{"compound": "galena (PbS)", "space_group": "Fm-3m", "method": "PBEsol", "volume [Å³ per atom]": 25.6, "lab value": "volume 26.06 Å³/atom (250 K, diffraction)"}
{"compound": "Na3LiO2", "space_group": "Pn-3m", "method": "PBEsol", "mean electron mass [electron masses]": 0.37}
{"compound": "Zr3GeO7", "space_group": "R3m", "method": "HSE06", "calculated least direct gap [eV]": 4.14}
{"compound": "CdMgS2", "space_group": "R3m", "method": "PBEsol", "calculated band gap [eV]": 1.82}
{"compound": "ordered Co2Hf0.5Zr0.5Si2", "space_group": "C2/m", "system": "(010) surface plane, 5.5 Å thick layer", "method": "PET-OMat-S (machine-learned potential)", "surface energy [J/m²]": 2.43}
{"compound": "Cu2SnPAs", "space_group": "P4mm", "method": "PET-OMat-S (machine-learned potential)", "lowest optical phonon at the zone centre (negative if imaginary) [cm⁻¹]": 53.94}
{"compound": "Mg3TeSe2", "space_group": "P3m1", "method": "HSEsol", "volume [Å³ per atom]": 28.1}
{"compound": "LaCoI", "space_group": "P-3m1", "method": "r²SCAN+rVV10", "density [g/cm³]": 6.10, "energy above competing phases [meV/atom]": 63, "cohesive energy [eV/atom]": 4.39, "states at Fermi level [per eV per atom]": 0.34}